Simulation summary

When Ti₄N₃ in Cmmm is calculated with DFT-r2SCAN, the bulk elastic modulus is 240 GPa. When RuB in P63/mmc is calculated with PET-OMAD-S (machine-learned potential), the bulk elastic modulus is 299 GPa. Experimentally, RuB (P-6m2) has a bulk modulus of 261 GPa (powder). We ran DFT-r2SCAN on Ti₄TaN₅ in I4/m and found that its bulk elastic modulus is 307 GPa. We ran PET-OMAD-S (machine-learned potential) on La₂Rh₂B₂CN in P4mm (superlattice, 1/1 stacking) and found that its bulk elastic modulus is 156 GPa. When C16H14Cl2N2O2 in P-1 is calculated with r2SCAN+rVV10, the bulk elastic modulus is 15 GPa. We ran DFT-PBEsol on Ba₂Sr₂Zn₄Si₃Ge in I4mm and found that its bulk elastic modulus is 42 GPa. When SrSb2B4O12 in C2/c is calculated with DFT-r2SCAN, the bulk elastic modulus is 84 GPa. When Ti4WRu5 in P4/mmm is calculated with DFT-r2SCAN, the bulk elastic modulus is 249 GPa.